First-principles data

According to r2SCAN, CaRhPdSn [F-43m, no. 216] has a V/N of 18.2 Å³/atom.
At the r2SCAN level, RuNi4Al5 [P3m1, no. 156] (pressure: 2 GPa) shows a V/N of 12.7 Å³/atom.
According to r2SCAN, RbLiHgF4 [P21/m, no. 11] has a V/N of 15.5 Å³/atom.
According to PBEsol, brownmillerite Sr2In2O5 [Ima2, no. 46] (under uniaxial strain of -1% in the [001] direction) has a V/N of 15.4 Å³/atom. Experiment gives unstrained Sr2In2O5 (Ima2) a volume of 15.46 Å³/atom (diffraction).
According to r2SCAN, Na2TiO3 [C2/c, no. 15] has a V/N of 13.2 Å³/atom.
According to r2SCAN+rVV10, Na6TlSb4 [C2/c] has a V/N of 28.6 Å³/atom. When Na6TlSb4 (C2/c) is measured, the volume is 28.59 Å³/atom (diffraction).
At the r2SCAN level, Ag3As11 [Cm] shows a V/N of 25.0 Å³/atom.
At the r2SCAN level, BaAu5 [R32, no. 155] shows a V/N of 23.3 Å³/atom. In the lab, BaAu5 (P6/mmm) shows a volume of 21.23 Å³/atom (diffraction).
According to r2SCAN+rVV10, Ti2ZrMoSe8 [C2/m, no. 12] has a V/N of 22.8 Å³/atom.
According to HSE06, Mg2Pb3 [R-3m, no. 166] has a V/N of 27.5 Å³/atom.
According to r2SCAN, Ni2Cu3Al3 [P-62m, no. 189] has a V/N of 12.3 Å³/atom.
At the r2SCAN level, Mn6CN [R-3, no. 148] shows a V/N of 11.9 Å³/atom.
At the r2SCAN level, Sc2ZnN [P63/mmc, no. 194] shows a V/N of 15.8 Å³/atom.
At the r2SCAN+rVV10 level, Mg2In3AlO8 [R-3m, no. 166] shows a V/N of 11.9 Å³/atom.
At the PBEsol level, EuPtGe3 [I4mm, no. 107] shows a V/N of 19.6 Å³/atom. Experimentally, it has a volume of 20.05 Å³/atom (293 K, diffraction).
At the r2SCAN level, AgAuSn2 [R3m, no. 160] shows a V/N of 23.6 Å³/atom.
According to r2SCAN, AcPdTeO6 [P-31c] has a V/N of 14.7 Å³/atom.
At the AM05 level, ScKTe2 [P-421m] shows a V/N of 33.4 Å³/atom.
At the r2SCAN+rVV10 level, Ca2In3PaTe6 [C2/m, no. 12] shows a V/N of 33.8 Å³/atom.
At the r2SCAN+rVV10 level, Ba(OH)2·H2O [Pmc21, no. 26] shows a V/N of 9.9 Å³/atom.
At the r2SCAN level, RbReO3S [P21/c, no. 14] shows a V/N of 21.9 Å³/atom. Experimentally, RbReO3S (P21/c) has a volume of 21.66 Å³/atom (diffraction).
According to r2SCAN, Tl4TiO4 [C2/m] has a V/N of 21.9 Å³/atom.
At the MS0 level, Ti2ZnN [P63/mmc, no. 194] shows a V/N of 13.0 Å³/atom.
At the r2SCAN level, CuAl8 [I4/mmm, no. 139] (+2% (001) biaxial strain) shows a V/N of 15.8 Å³/atom.
At the r2SCAN+U level, Mn6O5F7 [P1, no. 1] shows a V/N of 11.5 Å³/atom.
According to Tersoff (force field), GeSi3 [Cc, no. 9] (under uniaxial strain of -3% in the [100] direction) has a V/N of 18.7 Å³/atom.
At the r2SCAN level, IrAsSe [P213, no. 198] shows a V/N of 17.8 Å³/atom.
According to r2SCAN, Sr3Cu4Ga4 [Immm, no. 71] has a V/N of 21.6 Å³/atom.
According to LDA, VCo [Pm-3m, no. 221] has a V/N of 11.3 Å³/atom.
At the r2SCAN level, TbRh2B2C [I4/mmm] shows a V/N of 12.3 Å³/atom.
At the r2SCAN+rVV10 level, Ra2ZnSb2 [Ibam, no. 72] shows a V/N of 38.0 Å³/atom.
According to r2SCAN+U, RaNiO(O2) [Cmc21] (no spin) has a V/N of 16.0 Å³/atom.